HSEsol predicts that Mo4W in P-1 has a mean atomic volume of 15.2 A^3/atom.
r²SCAN gives SrCaSnO4 in Pmc21 a mean atomic volume of 13.9 A^3/atom.
In the lab, MgSO4 (Cmcm) at ambient pressure shows a volume of 11.03 Å³/atom (300 K, diffraction). PET-OMAD-S (machine-learned potential) predicts that MgSO4 in Cmcm (at 7.5 GPa) has a mean atomic volume of 10.1 A^3/atom.
As measured, Nb3Au2 (I4/mmm) has a volume of 17.34 Å³/atom (diffraction). r²SCAN gives Nb<sub>3</sub>Au<sub>2</sub> in I4/mmm a mean atomic volume of 17.7 A^3/atom.